Calculated properties

Compound; Space group; System; Functional; Remark; Computed band gap [eV]; experiment
Mg2ZnO3; Immm; at 4 GPa; mBJ; -; 4.8; -
Al3N2As; I-4m2; -; DFT (r2SCAN); -; 0.0; -
CoPtNiSi3; R3m; -; DFT (PBEsol); -; 0.0; -
GdMnRuGe2; I-4m2; (001) in-plane biaxial strain of +2%; DFT (r2SCAN); -; 0.0; -
In3Te4; R-3m; uniaxial ε_[1-100] = +1.5%, ε⊥ = 0; r2SCAN+D3(BJ); -; 0.0; -
CaIn2P2; P63/mmc; -; hybrid DFT (HSE06); -; 1.1; -
InB4Sb5; Imm2; -; DFT (PBEsol); -; 0.0; -
Tl2HfBr6; C2/m; -; DD-RSH-CAM+SOC; -; 5.0; -
TlAs4O6I; P6/mmm; -; hybrid DFT (HSE06); -; 3.7; -
Cu2HgGeSeS3; Cm; -; hybrid DFT (HSE06); -; 0.9; -
AsP3; Pm; sheet, 4 layers; HSE12; doubtful: the cells may differ in a second way, such as a distortion that only some of them made, so their differences needn't come from the stated change; 0.0; -
BaHfSe3; Cmcm; (0 1 0)-oriented surface, 10.7 Å thick film; hybrid DFT (HSE06); -; 1.1; -
CsRb3Ag2Bi2; Pm; -; hybrid DFT (HSE06); -; 1.3; -
Zr2TiNbN4; P3m1; -; DFT (LDA); -; 0.0; -
scheelite-type RbIO4; -; -; hybrid DFT (HSE06); -; 4.6; -
ordered Sn0.1Ge0.3Si0.6; I-4m2; -; GFN1-xTB (tight binding); doubtful: the gap is so narrow that the bands may be crossed or inverted; 0.1; -
ordered Zn0.25Mg0.75S; P-43m; -; DFT (PBEsol); -; 3.2; -
SiTeS; P21/c; start: r²SCAN; GW (G₀W₀@r2SCAN); -; 2.8; -
KPdPS4; I4/mcm; -; hybrid DFT (HSE06); -; 2.5; -
Cd5Hg2STe6; Cm; -; GW (G₀W₀@r2SCAN); -; 1.0; -
4Hc-TaSe2; -; applied [11-20]–[0001] shear of +6.75%; rev-vdW-DF2; -; 0.0; unstrained TaSe2 (P63/mmc): band gap 0 eV (a metal, no gap)
ordered GaSb0.2As0.8; I-4; -; hybrid DFT (HSE06); -; 1.1; -
CaMgRh2Ge2; P4mm; -; DFT (r2SCAN); -; 0.0; -
ordered In0.5Al0.5F3; R-3; -; hybrid DFT (HSE06); -; 7.7; -